First-principles data

We ran HSE06 hybrid DFT on a P-on-Se substitution in monoclinic MgCd2SeTe2 [C2] (substitution level 1/4) and found that its computed largest spacing between adjacent energy levels near the Fermi level is 1.283 eV and its computed ε(lowest unoccupied) − ε(highest occupied) is 0.000 eV.
When a Si-on-O substitution (site 5 of 5) in monoclinic Y2GeO5 [C2/c] (substitution level 1/20) is calculated with GW (G0W0 from r²SCAN) (remark: doubtful), the computed largest spacing between adjacent energy levels near the Fermi level is 2.623 eV.
When an As-on-S substitution in monoclinic ordered AgInS0.5Te1.5 [C2] (substitution level 1/4) is calculated with HSE06 hybrid DFT, the computed largest spacing between adjacent energy levels near the Fermi level is 0.753 eV and the computed ε(lowest unoccupied) − ε(highest occupied) is 0.000 eV.
When a 2D slab of ZrBrCl is calculated with DFT (PBEsol), the computed largest spacing between adjacent energy levels near the Fermi level is 0.485 eV and the computed ε(lowest unoccupied) − ε(highest occupied) is 0.485 eV.
When monoclinic Mg3Zn3S2Te4 [Cm] is calculated with PBE0, the computed largest spacing between adjacent energy levels near the Fermi level is 2.944 eV and the computed ε(lowest unoccupied) − ε(highest occupied) is 2.944 eV.
When a neutral Sc-on-Y antisite defect (site 1 of 2) in monoclinic Y3Sc2InN6 [P2/m] (cell size N_atoms = 24) is calculated with GW (G0W0 from PBE), the computed largest spacing between adjacent energy levels near the Fermi level is 1.133 eV and the computed ε(lowest unoccupied) − ε(highest occupied) is 1.133 eV.
When tetragonal AgTlI2 [I4/mcm] is calculated with optB88-vdW, the computed largest spacing between adjacent energy levels near the Fermi level is 1.558 eV and the computed ε(lowest unoccupied) − ε(highest occupied) is 1.558 eV.
We ran DFT (PBEsol) on a Ba-on-Cs substitution (site 1 of 2) in tetragonal Cs3ReO4 [I-42m] (substitution level 1/12) and found that its computed largest spacing between adjacent energy levels near the Fermi level is 1.329 eV and its computed ε(lowest unoccupied) − ε(highest occupied) is 0.000 eV.
When a neutral Ga-on-Te antisite defect (site 1 of 4) in trigonal ordered In0.25Ga0.75Te0.5Se0.5 [P3m1] (cell size N_atoms = 48) is calculated with HSE06+D3(BJ), the computed largest spacing between adjacent energy levels near the Fermi level is 0.405 eV and the computed ε(lowest unoccupied) − ε(highest occupied) is 0.000 eV.
We ran HSE06 hybrid DFT on a neutral Cd-on-Hg antisite (site 2 of 2) in Cd2Hg2Zn3Te7 [Cm] (42-atom cell) and found that its computed largest spacing between adjacent energy levels near the Fermi level is 1.068 eV and its computed ε(lowest unoccupied) − ε(highest occupied) is 1.068 eV.
We ran r²SCAN+D4 on tetragonal AgHg2AlTe4 [I-42m] and found that its computed largest spacing between adjacent energy levels near the Fermi level is 0.495 eV and its computed ε(lowest unoccupied) − ε(highest occupied) is 0.495 eV.
Experimentally, Ba2BiTaO6 (R-3) has a band gap of 3.2 eV (film, 40 nm, optical absorption). When Rb substituting for Ba in Ba2BiTaO6 [C2/m] (1 in 8) is calculated with HSE06 hybrid DFT, the computed largest spacing between adjacent energy levels near the Fermi level is 3.708 eV and the computed ε(lowest unoccupied) − ε(highest occupied) is 0.000 eV.
When a neutral Ge vacancy (site 2 of 2) in a sheet of GeAs2 (48-atom cell) is calculated with HSE06 hybrid DFT, the computed largest spacing between adjacent energy levels near the Fermi level is 1.012 eV and the computed ε(lowest unoccupied) − ε(highest occupied) is 0.542 eV.
In experiments on undoped GeS2 (amorphous), the optical gap is 3.07 eV (298 K, Tauc gap). We ran DSH on a Cr-on-Ge substitution in tetragonal GeS2 [P4_2/nmc] (substitution level 1/8) and found that its computed largest spacing between adjacent energy levels near the Fermi level is 1.378 eV, its computed ε(lowest unoccupied) − ε(highest occupied) is 1.378 eV, its total spin moment ms of the cell is 2 Bohr magnetons and its maximum local spin moment is 2.470 Bohr magnetons.
We ran SCAN+rVV10 on a neutral Si interstitial in Mg4SnSiO8 [C2/m] (28-atom cell) (remark: doubtful) and found that its computed largest spacing between adjacent energy levels near the Fermi level is 1.624 eV.
When a Si-on-P substitution in monoclinic CuP2O4H4 [P2_1/c] (x_Si = 25%) is calculated with HSE06+D3(BJ), the computed largest spacing between adjacent energy levels near the Fermi level is 2.252 eV, the computed ε(lowest unoccupied) − ε(highest occupied) is 1.749 eV, the total spin moment ms of the cell is 1 Bohr magnetons and the maximum local spin moment is 0.781 Bohr magnetons.
We ran r2SCAN meta-GGA on a Si-on-Li substitution in rhombohedral LiLa2FeO6 [R-3] (substitution level 1/4) (remark: not the ground state) and found that its computed largest spacing between adjacent energy levels near the Fermi level is 0.951 eV and its computed ε(lowest unoccupied) − ε(highest occupied) is 0.951 eV.
When S substituting for Te in Cd2Hg2Se3Te [R3m] (1 in 4) is calculated with HSE06 hybrid DFT, the computed largest spacing between adjacent energy levels near the Fermi level is 0.313 eV and the computed ε(lowest unoccupied) − ε(highest occupied) is 0.313 eV.
When undoped GeSe (orthorhombic) is measured, the band gap is 1.2 eV (approximate value). When a neutral Ge vacancy (3-fold site) in monoclinic GeSe [Cm] (cell size N_atoms = 30) is calculated with LC-ωPBE (remark: doubtful), the computed largest spacing between adjacent energy levels near the Fermi level is 4.221 eV.
We ran r²SCAN+D4 on In substituting for Hg (next to 2 Cl) in K2Hg2SO3Cl4 [P21/m] (1 in 4) and found that its computed largest spacing between adjacent energy levels near the Fermi level is 1.565 eV and its computed ε(lowest unoccupied) − ε(highest occupied) is 0.000 eV.
We ran HSEsol on hexagonal NaBeSb [P6_3/mmc] and found that its computed largest spacing between adjacent energy levels near the Fermi level is 1.452 eV and its computed ε(lowest unoccupied) − ε(highest occupied) is 1.452 eV.
When an As-on-N substitution in monoclinic PNO [Cc] (x_As = 25%) is calculated with LMBJ, the computed largest spacing between adjacent energy levels near the Fermi level is 3.836 eV and the computed ε(lowest unoccupied) − ε(highest occupied) is 3.836 eV.
When the neutral Ca self-interstitial in trigonal CaInVF6 [P312] (cell size N_atoms = 27) is calculated with r2SCAN meta-GGA (remark: doubtful), the computed largest spacing between adjacent energy levels near the Fermi level is 1.823 eV.
When triclinic ordered Ga0.375Al0.625As0.5Sb0.5 [P1] is calculated with HSE06 hybrid DFT, the computed largest spacing between adjacent energy levels near the Fermi level is 0.505 eV and the computed ε(lowest unoccupied) − ε(highest occupied) is 0.505 eV.